formula  symmetry  case  experiment  theory  remark  top optical phonon [cm⁻¹]
RbK2ScCl6  R-3  -  -  DFT (PBEsol)  without LO-TO splitting  281
Cs<sub>2</sub>Cd<sub>2</sub>PBi  P4mm  -  -  DFT (PBEsol)  without LO-TO splitting  208
MgGeO3  P21/m  -  MgGeO3 (R-3): highest zone-centre phonon 719 cm⁻¹ (powder, 293 K, Raman spectroscopy)  rVV10  without LO-TO splitting  817
MnCoZn4  P4/mmm  -1% uniaxial strain along [100]  -  DFT (r2SCAN)  doubtful; without LO-TO splitting  231